Simulation summary

Within r2SCAN+rVV10, Si2TeSe3 in Cm (remark: without LO-TO splitting) is found to have a top optical phonon of 481 cm-1.
Within DFT-r2SCAN, VFe2Al in Fm-3m (+1% biaxial strain in the (001) plane) (remark: without LO-TO splitting) is found to have a top optical phonon of 391 cm-1.
Y3SbO7 in Cmcm was studied in DFT-r2SCAN (remark: without LO-TO splitting), where its top optical phonon equals 797 cm-1.
Within DFT-PBEsol, Ti4Cr in I4/m (+3% biaxial strain in the (001) plane, other dimensions held) (remark: without LO-TO splitting) is found to have a top optical phonon of 246 cm-1.
C6H16ClN in P31c (at 1 GPa) was studied in CHGNet 0.3.0+D3(BJ) (machine-learned potential) (remark: without LO-TO splitting), where its top optical phonon equals 2994 cm-1.
Within AM05, Ta2Cd in I4/mmm (remark: without LO-TO splitting) is found to have a top optical phonon of 173 cm-1.
Na5AuP2 in P63/mmc was studied in DFT-r2SCAN (remark: has imaginary modes; without LO-TO splitting), where its top optical phonon equals 353 cm-1.
olivine-type CaMgGeO4 was studied in DFT-r2SCAN (remark: without LO-TO splitting), where its top optical phonon equals 778 cm-1.
zircon-type thulium orthophosphate was studied in DFT-r2SCAN (remark: without LO-TO splitting), where its top optical phonon equals 1069 cm-1. Experiment gives TmPO4 (I41/amd) a highest zone-centre phonon of 1061 cm⁻¹ (295 K, micro-Raman).
Within r2SCAN+rVV10, Sb2O2(SO4) in P21212 (remark: without LO-TO splitting) is found to have a top optical phonon of 1169 cm-1.
Within PET-OMat-S (machine-learned potential), KScSSe in P3m1 (remark: without LO-TO splitting) is found to have a top optical phonon of 305 cm-1.
Sr5ZrTi4O15 in R-3m was studied in DFT-r2SCAN (remark: has imaginary modes; without LO-TO splitting), where its top optical phonon equals 870 cm-1.